Calculated properties

crystal, space group, method, result, lab value
rock-salt zinc(II) oxide, "Fm-3m, cubic", PET-OMAD-S (machine-learned potential), bulk modulus B_0 172 GPa, "bulk modulus = 202.5 GPa (powder, 300 K, high-pressure X-ray diffraction)"
pyrite-type palladium diarsenide, -, r2SCAN meta-GGA, fraction of incident solar radiation absorbed by a flat surface 42 %; −Re(ε)/Im(ε) at a wavelength of 633 nm 0.00; reflectance (633 nm) 58 %; visible light transmittance of a film 10 nm thick 13 %; ΔR between polarizations at 633 nm 0 points; intermediate principal plasma energy normalized to the largest 1, -